First-principles data

tetragonal TlBa2CuHgO5 [I4mm, no. 107] by r2SCAN+U => volume 17.6 Å³ per atom
monoclinic PtPdSi2 [P21/m, no. 11], +3.6% (010) biaxial strain by DFT (r2SCAN) => volume 15.3 Å³ per atom
orthorhombic RbCrVO3F3 [Pnma, no. 62] by r2SCAN+U => volume 13.8 Å³ per atom
triclinic C17H13BrN4O2 [P-1, no. 2] by r2SCAN+rVV10 => volume 9.8 Å³ per atom
triclinic Sr2LaTaO6 [P-1, no. 2] by DFT (r2SCAN) => volume 15.0 Å³ per atom
LaNb2Os2 [I4/mmm] by r2SCAN+rVV10 => volume 20.9 Å³ per atom
tetragonal ZrPt6In [P4/mmm, no. 123] by DFT (r2SCAN) => volume 16.2 Å³ per atom
monoclinic BaAg8S5 [P21/m, no. 11] by r2SCAN+rVV10 => volume 20.4 Å³ per atom; vs observed: volume 20.58 Å³/atom (diffraction)
orthorhombic MnRu3Co2 [Amm2, no. 38] by DFT (PBEsol) => volume 11.8 Å³ per atom
RbBaSrTlI6 [R3] by DFT (r2SCAN) => volume 51.7 Å³ per atom
orthorhombic Sc6Ru5Au [Immm, no. 71] by DFT (r2SCAN) => volume 16.7 Å³ per atom
monoclinic Sn5Se7 [C2/m, no. 12] by r2SCAN+rVV10 => volume 26.8 Å³ per atom